Calculated properties

formula & space group & system & method & result & experiment \\
\hline
HgAuI$_{3}$ & I$\bar{4}$2d & no spin & r2SCAN+rVV10 & volume 38 Å³/atom & - \\
corundum-type gallium oxide & - & at 12 GPa & PBEsol & volume 9 Å³/atom & Ga2O3 (C2/m) at ambient pressure: volume 10.44 Å³/atom (273 K, diffraction) \\
VWCS & R3m & - & PBEsol & volume 12 Å³/atom & - \\
LuAlF$_{6}$ & R$\bar{3}$ & - & r2SCAN+rVV10 & lowest optical vibration at Γ 131 cm⁻¹; highest vibration at Γ, with the longitudinal shift 722 cm⁻¹ & - \\
Fe2Cl3 & Cm & - & r2SCAN+U+rVV10 & density 3.40 g/cm³; energy above competing phases 281 meV/atom; states at Fermi level 0.58 per eV per atom & - \\
TlBa2NbO6 & I4/m & - & r2SCAN & net moment 0.0 μB/atom & - \\
lithium triniobate & P31m & - & HSE06 & volume 11 Å³/atom & LiNb3O8 (P21/c): volume 11.39 Å³/atom (diffraction) \\
Co$_{2}$CrO$_{6}$ & C2/m & compare: mixture & LDA & theoretical band gap in LDA 0.00 eV & - \\
PbMgI$_{4}$ & P$\bar{3}$m1 & - & r2SCAN+rVV10 & theoretical band gap 2.9 eV & - \\
CaZrNI$_{3}$ & P2$_{1}$/c & - & r2SCAN+rVV10 & density 4.57 g/cm³; energy above competing phases 19 meV/atom; cohesive energy 4.61 eV/atom & - \\
La2RhI2 & R-3m & - & PBE & lowest plasma frequency of any direction 0.35 eV; highest plasma frequency of any direction 2.47 eV; root-mean-square Fermi velocity 3.06 10⁵ m/s; resistivity times mean free path 36.9 10⁻¹⁶ Ω m²; resistivity times mean free path, along the best axis 24.9 10⁻¹⁶ Ω m²; spin polarisation of the current, negative for the minority spin 0.0 % & - \\
NiFeBr$_{4}$ & P2$_{1}$ & - & r2SCAN+U+rVV10 & net moment 0.0 μB/atom & - \\
Na$_{2}$NiAlO$_{4}$ & P$\bar{1}$ & - & r2SCAN+U & density 4.23 g/cm³; energy above competing phases 13 meV/atom & - \\
HfNbN2 & P-6m2 & - & WC & energy of formation -1.8 eV/atom & - \\
ZrTaC$_{2}$ & P4/mmm & - & PW91 & density of states within about 0.2 eV of the Fermi level 0.289 states/eV per atom; mean Fermi velocity 7.448 10⁵ m/s & - \\
ordered BaZr$_{0.5}$Ti$_{0.5}$O$_{3}$ & I4/mmm & on the lattice of Pb2ZrTiO6 & PBE & theoretical smallest direct gap 2.374 eV & - \\